Computed values

| Formula | Symmetry | System | Theory | Remark | Maximum zone-center phonon frequency (no LO-TO splitting) [cm^-1] | experiment |
|---|---|---|---|---|---|---|
| Li2TaO3 | C2/m | - | r2SCAN | without LO-TO splitting | 692 | - |
| W2SrO6 | P-31m, No. 162 | - | PBEsol | without LO-TO splitting | 626 | - |
| TlBiF6 | R-3, No. 148 | +2.4% biaxial strain in (10-10), no Poisson relaxation | PBEsol | without LO-TO splitting | 502 | - |
| Mg4K2Cs2SbAs3 | I4mm, No. 107 | +1.5% biaxial strain in (001), no Poisson relaxation | r2SCAN | without LO-TO splitting | 304 | - |
| FeSr2Ge2O7 | P21212, No. 18 | - | r²SCAN+U | without LO-TO splitting | 851 | - |
| Sr4B2O6BrCl | P3m1, No. 156 | - | r2SCAN | without LO-TO splitting | 1253 | - |
| Co3HfB | Pm-3m, No. 221 | - | HSE06 | without LO-TO splitting | 679 | - |
| RuMo2TiN2 | Imm2, No. 44 | - | SevenNet-0 (machine-learned potential) | without LO-TO splitting | 517 | - |
| Y3MgS | Pm-3m, No. 221 | - | r2SCAN | without LO-TO splitting | 394 | - |
| TaCs3S4 | Pnma, No. 62 | - | r²SCAN+rVV10 | without LO-TO splitting | 443 | - |
| scheelite NbLaO4 | - | +1.6% biaxial strain in (001), no Poisson relaxation | PBEsol | without LO-TO splitting | 781 | unstrained NbLaO4 (monoclinic fergusonite, C2/c): highest zone-centre phonon = 803.4 cm⁻¹ (powder, 300 K, Raman spectroscopy) |
| Sn4SiGe3 | Cm, No. 8 | uniaxial strain ∥ [001]: -0.5% | SevenNet-0+D3(BJ) (machine-learned potential) | without LO-TO splitting | 321 | - |